## MoSSe (#8), (100) plane strained biaxially by +2.25%, remaining dimensions unchanged
HISS+SOC results
calculated band-gap energy: 1.01 eV
measured: MoSSe (P3m1): band gap 1.96 eV (film, 1 layer, 13 K, scanning tunnelling spectroscopy)

## gamagarite (Ba2FeV2O9H)
HSE06 hybrid DFT results
calculated band-gap energy: 3.93 eV

## YSeI (Pmmn)
HSE06 hybrid DFT results
calculated band-gap energy: 3.06 eV

## NbWS2Te2 (P-6m2), on the lattice of TiWS2Te2
DFT (PBEsol) results
calculated band-gap energy: 0.00 eV

## GeO2 (Cc)
r2SCAN+D3(BJ) results
calculated band-gap energy: 4.30 eV
measured: GeO2 (rutile, P42/mnm): band gap 4.6 eV

## InMg3Y2 (#69)
r2SCAN meta-GGA results
calculated band-gap energy: 0.00 eV

## Sn2CdMgO6 (#146)
HSE06 hybrid DFT results
calculated band-gap energy: 3.51 eV

## KRb5O3 (#10)
HSE06 hybrid DFT results
calculated band-gap energy: 2.79 eV

## Mg2CuGaSe4 (I-42m)
HSE06 hybrid DFT results
calculated band-gap energy: 2.22 eV

## HgCuTl2Br6 (#12)
HSE06 hybrid DFT results
calculated band-gap energy: 1.87 eV

## Mn2Te3O8 (#15)
r2SCAN+U results
calculated band-gap energy: 2.85 eV

## CaC18 (P-62m)
r2SCAN+rVV10 results
calculated band-gap energy: 0.00 eV

## ZnIn (P63/mmc)
HSE06 hybrid DFT results
calculated band-gap energy: 0.00 eV

## Au2ScGdGe2 (#156)
HSE06 hybrid DFT results
calculated band-gap energy: 0.00 eV

## MgTa2O6 (magnesium tantalate) (#12)
HSE12s+SOC results
remark: doubtful: the cells may differ in a second way, such as a distortion that only some of them made, so their differences needn't come from the stated change
calculated band-gap energy: 6.48 eV
measured: MgTa2O6 (P42/mnm): band gap 4.28 eV (absorption edge in optical transmission)

## Mn4GeSe8 (#216)
HSE06 hybrid DFT results
calculated band-gap energy: 0.00 eV